Simulation summary

- B4Rh4Y [No. 137]: r2SCAN constant-volume heat capacity at 50 K 38.7 J/(mol K), constant-volume heat capacity at 100 K 92.7 J/(mol K), constant-volume heat capacity at 200 K 155.7 J/(mol K), constant-volume heat capacity at 298 K 185.4 J/(mol K), constant-volume heat capacity at 600 K 212.4 J/(mol K), constant-volume heat capacity at 1000 K 219.6 J/(mol K)
- Cu6Sn5 [No. 15]: r2SCAN constant-volume heat capacity at 50 K 114 J/(mol K), constant-volume heat capacity at 100 K 208 J/(mol K), constant-volume heat capacity at 200 K 254 J/(mol K), constant-volume heat capacity at 298 K 265 J/(mol K), constant-volume heat capacity at 600 K 272 J/(mol K), constant-volume heat capacity at 1000 K 274 J/(mol K) [observed: heat capacity = 278.9 J/(mol K) (polycrystal, 295 K, differential scanning calorimetry)]
- BCrO4Pb [No. 62]: r2SCAN+U constant-volume heat capacity at 50 K 21.7 J/(mol K), constant-volume heat capacity at 100 K 47.6 J/(mol K), constant-volume heat capacity at 200 K 90.3 J/(mol K), constant-volume heat capacity at 298 K 116.9 J/(mol K), constant-volume heat capacity at 600 K 151.9 J/(mol K), constant-volume heat capacity at 1000 K 165.2 J/(mol K)
- chalcopyrite cadmium germanium diarsenide (CdGeAs2): r2SCAN+rVV10 constant-volume heat capacity at 50 K 34.4 J/(mol K), constant-volume heat capacity at 100 K 64.4 J/(mol K), constant-volume heat capacity at 200 K 87.6 J/(mol K), constant-volume heat capacity at 298 K 94.0 J/(mol K), constant-volume heat capacity at 600 K 98.4 J/(mol K), constant-volume heat capacity at 1000 K 99.2 J/(mol K) [observed: heat capacity = 96 J/(mol K)]